Computed values

Calculations on rhombohedral TlIO3 (No. 160) with r²SCAN yield a mean atomic volume of 19 Å³/atom.
With r²SCAN, we obtain for CaAl2O4 (Pna21) a mean atomic volume of 12 Å³/atom. As measured, CaAl2O4 (P21/c) has a volume of 12.76 Å³/atom (diffraction).
Calculations on monoclinic Ag2ZnSiSe2S2 (No. 5) with r²SCAN yield a mean atomic volume of 22 Å³/atom.
With HSE, we obtain for cubic CaLaAg2 (No. 225) a mean atomic volume of 27 Å³/atom.